DFT results

* GeSbTe<sub>3</sub> in #11: r2SCAN+rVV10 E<sub>exf</sub> 22.5 meV/Å^2, energy of exfoliation 65 meV/atom, exfoliation energy from a more stable stacking 23.1 meV/Å^2, N(E<sub>F</sub>) of the monolayer 0.44 per eV per atom, monolayer WF 5.00 eV
* SrZn2Ti2O7 in Imm2: r2SCAN c<sub>V</sub>(298 K) 0.545 J/(g K)
* ScRhCu2 in I4/mmm: r2SCAN imaginary part of the dielectric constant due to interband transitions at 0.5 eV 28, imaginary part of the dielectric constant due to interband transitions at 0.75 eV 24, imaginary part of the dielectric constant due to interband transitions at 1 eV 22, imaginary part of the dielectric constant due to interband transitions at 1.25 eV 22, imaginary part of the dielectric constant due to interband transitions at 1.5 eV 24, imaginary part of the dielectric constant due to interband transitions at 2 eV 22
* AcAgSe<sub>2</sub>O<sub>8</sub> in #2: r2SCAN energy above hull (E<sub>hull</sub>) 0.0 meV/atom, cohesive energy (E<sub>coh</sub>) 4.28 eV per atom, theoretical density 5.90 g/cm3, ΔH<sub>f</sub> (incl. SOC) -1.425 eV per atom
* Pd2Si on Ga2AsP(110): r2SCAN with HSE06 band edges (remark: this method failed a lab check: a barrier's change between two contacts on one III–V crystal; this method failed a lab check: a barrier's change between two nitrides or other such compounds on Si or Ge) n-type SBH 1.20 eV, p-type SBH 0.61 eV
* Ba3Zn2Sb4 in C2/m: r2SCAN+rVV10 elastic stiffness constant C<sub>44</sub> 29.6 GPa, elastic stiffness constant C<sub>55</sub> 24.9 GPa, elastic stiffness constant C<sub>66</sub> 20.4 GPa, elastic stiffness constant C<sub>15</sub> 6.6 GPa, elastic stiffness constant C<sub>25</sub> 2.4 GPa, elastic stiffness constant C<sub>35</sub> 3.1 GPa
* copper aluminum selenide in #84, +1.5% biaxial strain parallel to (001): r2SCAN (remark: doubtful: two programs disagree under PBEsol) lowest zone-centre optic mode frequency (negative when imaginary) 51.33 cm-1
* B2 CoTi, Pb incorporated on the Co sublattice (PbCo), site fraction 1/16: r2SCAN a 3.024 angstrom, ⟨d⟩ from the doped site to its 8 NNs 2.761 angstrom, change in average atomic volume 3.666 %
* Np<sub>4</sub>Sc<sub>4</sub>O<sub>11</sub> in #6: r2SCAN+U total magnetic moment per atom 0.00 μB/atom
* CaB<sub>2</sub>C<sub>2</sub> in #140, at a temperature of 600 K: r2SCAN lattice thermal conductivity along the a axis 26 W/m-K, κ<sub>lat</sub> (b axis) 26 W/m-K, phonon thermal conductivity parallel to c 6.6 W/m-K
* trigonal barium calcium gallium oxide (BaCaGa4O8) in P-31m: r2SCAN energy separation between the two highest valence bands 0.00 eV
* AgSn4 in C2/m, neutral Sn vacancy, 30-atom cell: LAK density of states within about 0.4 eV of the Fermi energy 0.404 states/eV per atom
* NiVSe3 in Ama2: r2SCAN+rVV10 3d orbital population per Ni atom (occupied states) 8.7, E<sub>F</sub>-referenced center of mass of the occupied Ni 3d partial DOS -2.19 eV, 3d orbital population per V atom (occupied states) 3.9, E<sub>F</sub>-referenced center of mass of the occupied V 3d partial DOS -2.29 eV, 4p orbital population per Se atom (occupied states) 4.4, E<sub>F</sub>-referenced center of mass of the occupied Se 4p partial DOS -3.43 eV
* MnSb2F8 in C2/m: r2SCAN+U+rVV10 3d orbital population per Mn atom (occupied states) 5.1, occupied Mn 3d band center relative to the valence band maximum -1.72 eV, 5s orbital population per Sb atom (occupied states) 1.7, occupied Sb 5s band center relative to the valence band maximum -5.88 eV, 5p orbital population per Sb atom (occupied states) 1.1, occupied Sb 5p band center relative to the valence band maximum -4.89 eV
* digallium trisulfide in #36: HSE06 theoretical energy gap 2.66 eV; vs experimental value: Ga2S3 (monoclinic, Cc): band gap 3.05 eV (single crystal, 300 K, thermoreflectance)
* Li<sub>2</sub>Mn(SO<sub>4</sub>)<sub>2</sub>·2H<sub>2</sub>O in #14: r2SCAN+U+rVV10 total magnetic moment per atom 0.00 μB/atom